DFT results

| compound | space group | case | method | remark | result | measured |
|---|---|---|---|---|---|---|
| SiTe | Cmc21 | atomically thin sheet, 3-layer-thick film | HISS+SOC | - | calculated lowest direct band-gap energy E_dir 1.365 eV | - |
| Ga4BAs5 | I-4m2 | +2% [100] uniaxial strain | HSE06 | - | calculated lowest direct band-gap energy E_dir 1.045 eV; E_strain 3.460 meV per atom; uniaxial stress (tension positive) 2.619 GPa | - |
| YAlN2 | P2/m | - | HISS | - | calculated lowest direct band-gap energy E_dir 2.453 eV | - |
| alpha-PbO | P4/nmm | +2% uniaxial strain along [110], other dimensions held | PBE0-1/3 | - | calculated lowest direct band-gap energy E_dir 4.413 eV | unstrained PbO (P4/nmm): smallest direct gap = 2.84 eV (300 K, optical absorption) |
| Al4ZrGeS10 | Amm2 | (100) plane strained biaxially by +1%, remaining dimensions unchanged | GLLB-SC | - | calculated lowest direct band-gap energy E_dir 1.568 eV | - |
| Li2SrSe2 | P-3m1 | - | DD-r²SCANH | - | calculated lowest direct band-gap energy E_dir 4.919 eV | - |
| KCaBiI6 (11-20) surface | P312 | slab thickness = 3.9 Å | HSE06 | - | calculated lowest direct band-gap energy E_dir 2.965 eV | - |
| KNiO6I | P312 | +2.4% strain along [0001], no Poisson relaxation | PBEsol | - | calculated lowest direct band-gap energy E_dir 1.251 eV | - |
| Sc2Se3 | Immm | +1% [010] uniaxial strain | r²SCAN | - | calculated lowest direct band-gap energy E_dir 1.593 eV | unstrained Sc2Se3 (Fddd): band gap = 2.13 eV |
| Ba4SbTe2Cl | I4/mmm | - | HSE06 | - | calculated lowest direct band-gap energy E_dir 1.235 eV | - |
| CaHfO3 | R3c | - | HSE06 | - | calculated lowest direct band-gap energy E_dir 6.438 eV | - |
| SbClBr2 | P1 | - | HSE06+D3(BJ) | - | calculated lowest direct band-gap energy E_dir 3.801 eV | - |
| Al4NP2As | P-4m2 | with the lattice vectors of Ga4NP2As | GW (G0W0 from r²SCAN) | - | calculated lowest direct band-gap energy E_dir 1.826 eV | - |
| Ti3NiS6 | R-3 | -0.8% biaxial strain in the (0001) plane | GFN1-xTB (tight binding) | doubtful: it relaxed to a cell whose proportions differ from the given one's by over 8% | calculated lowest direct band-gap energy E_dir 0.050 eV | - |
| CdHg3Te4 | I-42m | P = 2 GPa | HSE06 | - | calculated lowest direct band-gap energy E_dir 0.426 eV | - |
| MgCd2Sn2Se5 | R3m | - | HISS | doubtful | calculated lowest direct band-gap energy E_dir 0.859 eV | - |
| Cs2CaCdBr6 | Fm-3m | - | r²SCAN+rVV10 | - | calculated lowest direct band-gap energy E_dir 3.375 eV | - |
| Sn2Si3Ge3 | Pm | +2% strain along [001], no Poisson relaxation | HSE06 | - | calculated lowest direct band-gap energy E_dir 0.405 eV | - |
| CClN | Pmmn | - | SCAN | - | calculated lowest direct band-gap energy E_dir 6.434 eV | - |
| CO2 | Pnma | - | DD-RSH-CAM | - | calculated lowest direct band-gap energy E_dir 12.44 eV | - |
| C8H20Cu2I2N4S4 | P-1 | at 2 GPa | vdW-DF-cx | - | calculated lowest direct band-gap energy E_dir 2.014 eV | - |
| Li2ZnSiS4 | I-4 | - | r²SCAN | - | calculated lowest direct band-gap energy E_dir 3.914 eV | - |
| Ga5P3As2 | I-4m2 | - | HSE06 | - | calculated lowest direct band-gap energy E_dir 2.082 eV | GaP0.6As0.4 (alloy, F-43m): smallest direct gap = 2.16 eV (polycrystal, 1e+17 carriers per cm³, 300 K, electroreflectance) |
| SrCd2As2 | P-3m1 | +0.8% [0001] uniaxial strain | HSE06@PBE | - | calculated lowest direct band-gap energy E_dir 0.767 eV | - |